DFT results

[r²SCAN+rVV10] C9H3F5O2 in P-1: distance between the nearest hydrogen and oxygen atoms = 1.01 angstrom, distance between the nearest carbon and hydrogen atoms = 1.08 angstrom, distance between the nearest carbon and oxygen atoms = 1.23 angstrom, distance between the nearest carbon and fluorine atoms = 1.32 angstrom, shortest C–C distance = 1.35 angstrom
[PBE0+SOC] In3GaAs4 in Pm: calculated widest gap in the density of states around EF = 0.883 eV, calculated energy of the lowest unoccupied state relative to the highest occupied state = 0.883 eV; vs expt.: In0.75Ga0.25As (alloy, F-43m): band gap = 0.57 eV (12 K, band-to-band photoluminescence peak)
[DFT-HSE06] pseudobrookite-type FeTi2O5(001), O-terminated, with Ti beneath, from the bulk band edges: E_vac − E_VBM = 5.5 eV
[r²SCAN+rVV10] HfS2(0001) covered by NdGa2(0001): shortest nearest-neighbor distance across the interface = 2.67 angstrom, dipole potential step across the interface = -1.59 eV
[DFT-r2SCAN] TiAl2 in Cmcm: enthalpy of formation = -0.4 eV per atom
[DFT-r2SCAN] LiYZr15O30 in P1, neutral Zr vacancy (V_Zr), Zr-rich: E_f = 0.0 eV
[r²SCAN+U] AlWO4 in C2/m: calculated direct gap Eg^dir = 2.10 eV
[TPSS] Ga4NP2Sb in P-4m2: mean density of states in a window of roughly ±0.2 eV centred on EF = 0.108 states/eV per atom
[r²SCAN+rVV10] KAgO(101) covered by Al(111) (remark: this method failed a lab check: work of separation): separation work = 1.20 J/m^2
[vdW-DF3-opt1] Au4AgIn in C2/m, ε_[001] = -0.8%, uniaxial: mean density of states in a window of roughly ±0.2 eV centred on EF = 0.307 states/eV per atom
[DFT-r2SCAN] Sr3ScNb2O9 in P-3m1: density of states at the Fermi level = 0.23 per eV per atom
[DFT-PBEsol] Ca2SSe in R-3m, -0.75% biaxial strain in the (0001) plane: static dielectric constant = 12
[DFT-r2SCAN] Cs2Co2PtTe6 in P2_1/c: ρ_calc = 6.29 g/cm3, decomposition energy ΔEd (compound minus competing phases) = 49 meV/atom, energy of cohesion = 3.25 eV per atom
[DFT-r2SCAN] CuAgAl2O4 in P-6m2, superlattice period 1 + 1: isotropic average of the lattice thermal conductivity tensor at 300 K = 40.39 W/m·K, κL (⊥ c, 300 K) = 45.17 W/m·K, κph ∥ c at 300 K = 30.82 W/m·K, average lattice thermal conductivity of the isotopically pure crystal at 300 K = 40.83 W/m·K
[r²SCAN+rVV10] Ba2Ca2BiAsO in I4mm: average Bader volume of Ba = 29.9 Å3, average Bader volume of Ca = 13.9 Å3, average Bader volume of Bi = 52.3 Å3, average Bader volume of As = 45.0 Å3, average Bader volume of O = 17.0 Å3
[r²SCAN + spin-orbit coupling] yavapaiite-type BaTi(PO4)2, conduction-band electrons: Seebeck coefficient α for a doping density of 1e+18/cm³ at 300 K = -732 uV/K, Seebeck coefficient α for a doping density of 1e+19/cm³ at 300 K = -533 uV/K, Seebeck coefficient α for a doping density of 1e+20/cm³ at 300 K = -335 uV/K, Seebeck coefficient α for a doping density of 1e+21/cm³ at 300 K = -136 uV/K
[DFT-r2SCAN] CaMoB3 in P21/m: elastic stiffness C44 = 141 GPa, elastic stiffness C55 = 108 GPa, elastic stiffness C66 = 155 GPa, elastic stiffness C15 = -14.1 GPa, elastic stiffness C25 = 16.9 GPa, elastic stiffness C35 = 43.3 GPa
[DFT-r2SCAN] MgC2 in P4_2/mnm: Pugh's ductility index (B/G) = 2.84, longitudinal acoustic velocity = 7.62 km s⁻¹, shear wave velocity = 3.73 km s⁻¹, average acoustic velocity = 4.19 km s⁻¹, Debye temperature = 534 K, κph,min = 1.5 W/m·K
[DFT-r2SCAN] LaPd6Au in P4/mmm: K0 = 140 GPa
[DFT-r2SCAN] FeCoAl12 in Amm2: pressure shift rate of the highest-frequency vibrational mode = 5.8 cm-1/GPa, Grüneisen parameter of the highest-frequency mode = 1.46, lowest mode Grüneisen parameter γi, excluding modes below 50 cm-1 = 0.6, volumetric elastic modulus = 117 GPa
[DFT-r2SCAN] Ag4CuIn3 in P3m1, under biaxial strain of +1.6% in the (11-20) plane: mean density of states in a window of roughly ±0.2 eV centred on EF = 0.279 states/eV per atom, strain energy = 3.255 meV/atom, mean in-plane stress (negative in compression) = 1.797 GPa
[DFT-r2SCAN] CaZn2 in Imma: shortest Zn–Zn distance = 2.61 angstrom, distance between the nearest calcium and zinc atoms = 3.09 angstrom
[DFT-r2SCAN] CsNaPtH6 in P312: mh (∥ ab) = 1.6 mₑ, mh* along c = 3.5 mₑ
[DFT-r2SCAN] perovskite CuSeO3, absolute temperature 600 K: lattice contribution to the thermal conductivity = 2.7 W/m·K, κ_lat without phonon-isotope scattering = 2.7 W/m·K, lattice thermal conductivity of a polycrystal with 100 nm grains = 2.3 W/m·K, phonon thermal diffusivity Dph = 0.82 mm²/s, volumetric heat capacity at constant volume = 3.26 MJ/(m³ K), heat-capacity-weighted anharmonic linewidth (% of frequency) = 4.6